Simulation summary

Y2MnO4(AsO4) (#119) / r²SCAN+U / magnetic moment per atom 0.00 Bohr magnetons per atom
TaSnS4 (#10), 2D slab, 2L / PBE+D3(BJ) / cleavage energy E_cl 0.43 J m⁻²
Ga4GeSiTe2 (I-4) / DD-RSH-CAM with spin-orbit coupling / calculated E_g 1.18 eV
TlAuSe (#194) / r²SCAN+rVV10 / formation energy from the elements -0.21 eV per atom
magnesium germanium nitride (MgGeN2) (#156), biaxial ε_∥ = -0.75%, (0001) plane / PBEsol / Hill-averaged shear modulus G_H 71.93 GPa / VRH-averaged elastic modulus E 185.1 GPa / stiffness matrix element C11 263.8 GPa / stiffness matrix element C12 104.2 GPa / stiffness matrix element C13 69.10 GPa
perovskite TlCrO3 / r²SCAN+U / smallest separation ΔE_min to the next band for near-edge hole states 0.04 eV / hole effective mass in the lightest direction 2.33 m₀ / maximum eigenvalue of the hole effective-mass tensor 4.80 m₀ / energy separation between the highest and second-highest valence bands at the VBM k-point 0.15 eV / energy of the lowest opposite-spin conduction state above the conduction band minimum 0.00 eV / depth of the highest opposite-spin valence state below the valence band maximum 0.00 eV
GeBi2Te4 (#166), 2D slab, 1 ML / r²SCAN+rVV10 / cleavage energy E_cl 0.30 J m⁻²
Pb2Mn3O8 (#12) / r²SCAN+U / calculated E_g 1.47 eV
nevskite (bismuth monoselenide) (#164), biaxial ε_∥ = +0.8%, (0001) plane / GFN1-xTB (tight binding) / strain-induced change in total energy 0.757 meV per atom / mean in-plane stress σ_∥ (positive = tensile) 0.570 GPa
RbMgSF (#119) / r²SCAN+rVV10 / average volume per atom 19.1 Å3/atom
BiTeCl (P63mc) / revPBE+D3(BJ) (remark: without LO-TO splitting) / highest Γ-point phonon frequency 205 1/cm
gallium phosphate (GaPO4) (#62) / r2SCAN / calculated E_g 4.62 eV; vs experiment: GaPO4 (P3121): band gap = 7.1 eV
CsSbSe2 (P21/c) / r²SCAN+rVV10 / average volume per atom 35.2 Å3/atom; vs experiment: volume = 35.65 Å³/atom (diffraction)
YOCl (R-3m) / a fit to the RPA's screening (on r²SCAN's bands) / range-separation parameter 1.36 Å⁻¹
matlockite (lead chlorofluoride) / a fit to the RPA's screening (on r²SCAN's bands) / range-separation parameter 1.28 Å⁻¹
Fe2GeO4F (#15) / r²SCAN+U / formation energy from the elements -1.85 eV per atom